Calculated properties

C24H14 (P21/c) by r2SCAN+rVV10 => computed E<sub>gap</sub> 0.91 eV
Sr<sub>3</sub>Mg<sub>3</sub>N<sub>2</sub>Sb<sub>2</sub> (Fmmm, #69) by PBEsol => computed E<sub>gap</sub> 0.00 eV
RbSn2VF8 (P-1) by HSE06 => computed E<sub>gap</sub> 3.26 eV
wurtz-stannite AgCd<sub>2</sub>GaS<sub>4</sub> by revPBE => computed E<sub>gap</sub> 1.08 eV [experimental value: band gap = 2.28 eV (single crystal, 297 K, optical absorption edge)]
4H-GeC (P63mc), -4.5% uniaxial strain along [0001], other dimensions held by GFN1-xTB (tight binding) => computed E<sub>gap</sub> 3.48 eV
ordered W<sub>0.5</sub>Mo<sub>0.5</sub>IrCo<sub>2</sub> (Amm2, #38) by PBEsol => computed E<sub>gap</sub> 0.00 eV
ScV<sub>5</sub> (Cmmm, #65), in the unit cell of ScMo<sub>5</sub> by HSE03+SOC => computed E<sub>gap</sub> 0.00 eV
Rb<sub>3</sub>CaZn<sub>2</sub>F<sub>9</sub> (P-3m1, #164) by HSE06 => computed E<sub>gap</sub> 7.35 eV
Sn<sub>3</sub>S<sub>2</sub>Te<sub>4</sub> (P3m1, #156), ε_[11-20] = +1.5%, uniaxial by HSE06+D3(BJ) => computed E<sub>gap</sub> 0.00 eV
Ge<sub>3</sub>Si<sub>2</sub>C (P3m1, #156), +1% biaxial strain parallel to (10-10), zero out-of-plane strain by HSE06 => computed E<sub>gap</sub> 0.00 eV
Mg6SeS5 (C2/m) by G0W0 with spin-orbit coupling => computed E<sub>gap</sub> 4.41 eV
K3Pm2BiSe6 (C2/m) by HSE06 (remark: 4f levels left out) => computed E<sub>gap</sub> 3.15 eV
K<sub>2</sub>VO<sub>2</sub>(PO<sub>4</sub>) (P2<sub>1</sub>/c, #14) by HSE06 => computed E<sub>gap</sub> 5.10 eV
WCo<sub>2</sub>Zn (P4/mmm, #123), -2.4% isotropic strain within the (001) plane by LAK => computed E<sub>gap</sub> 0.00 eV
C<sub>4</sub>H<sub>5</sub>N<sub>3</sub>S (P-1, #2) by HSE06+D3(BJ) => computed E<sub>gap</sub> 5.02 eV
ordered Zr<sub>0.5</sub>Ti<sub>0.5</sub>S<sub>1.5</sub>Se<sub>0.5</sub> (Cm, #8) by HISS => computed E<sub>gap</sub> 0.98 eV
ordered ZrSi<sub>0.5</sub>Ge<sub>0.5</sub>O<sub>4</sub> (I-4m2, #119) by HISS => computed E<sub>gap</sub> 7.53 eV
SrCo(SeO4)2 (R-3) by HSE06 => computed E<sub>gap</sub> 4.20 eV
Au4In (I4/m) by HSE06 => computed E<sub>gap</sub> 0.00 eV
Al<sub>6</sub>Ge<sub>5</sub> (R-3c, #167) by r2SCAN => computed E<sub>gap</sub> 0.68 eV
CaF2 (P42/mnm) by HSE06 => computed E<sub>gap</sub> 9.03 eV [experimental value: CaF2 (Fm-3m): band gap = 11.92 eV]
Sb<sub>2</sub>GeTe<sub>4</sub> (I-4m2, #119) by PBEsol => computed E<sub>gap</sub> 0.00 eV
C<sub>7</sub>H<sub>4</sub>O<sub>3</sub>Pb (P2<sub>1</sub>/c, #14) by HSE06 => computed E<sub>gap</sub> 3.59 eV
Ba3Ta2Se9 (P21/c) by r2SCANh => computed E<sub>gap</sub> 2.07 eV [experimental value: band gap = 1.6 eV (monoclinic Ba3TM2Se9 type, powder, 298 K, UV-vis diffuse reflectance)]
C-type lanthanum oxide by PBE0 => computed E<sub>gap</sub> 5.67 eV [experimental value: La2O3 (C-form, Ia-3): optical gap = 5.6 eV (film, onset of strong absorption, UV absorption edge)]
anticotunnite lithium oxide by HSE06 => computed E<sub>gap</sub> 7.49 eV [experimental value: Li2O (Fm-3m): optical gap = 6.6 eV (optical absorption)]
Ru2CoNi4 (Imm2) by r2SCAN => computed E<sub>gap</sub> 0.00 eV
Sr<sub>2</sub>Sc<sub>2</sub>O<sub>5</sub> (P4/mmm, #123) by HSE06 => computed E<sub>gap</sub> 3.49 eV
Li4Ni3Mn(PO4)4 (Pm) by HSE06 => computed E<sub>gap</sub> 4.26 eV
MnP-type WP (Pnma), (110) surface, 5.6 Å film by HSE06 => computed E<sub>gap</sub> 0.00 eV [experimental value: bulk WP (B31, Pnma): band gap = 0 eV (a metal, no gap)]
Nb<sub>3</sub>W<sub>4</sub>Mo (P4mm, #99), (110) facet, d<sub>slab</sub> = 9.0 Å by HSEsol => computed E<sub>gap</sub> 0.00 eV
Ce<sub>2</sub>(SeO<sub>3</sub>)<sub>3</sub> (Pnma, #62) by r2SCAN+U => computed E<sub>gap</sub> 1.89 eV